Measured properties

[experimental] Li2MgSiO4 (P21/c, Z = 4, diffraction): cell volume = 336.5 Å³, or 10.51 Å³ per atom